Copper (Cu)
First ionisation energy: 7.73 eV

Zinc (Zn)
First ionisation energy: 9.39 eV

Gallium (Ga)
First ionisation energy: 6.00 eV

Germanium (Ge)
First ionisation energy: 7.90 eV

Arsenic (As)
First ionisation energy: 9.79 eV

Selenium (Se)
First ionisation energy: 9.75 eV

Bromine (Br)
First ionisation energy: 11.81 eV

Krypton (Kr)
First ionisation energy: 14.00 eV

Rubidium (Rb)
First ionisation energy: 4.18 eV

Strontium (Sr)
First ionisation energy: 5.69 eV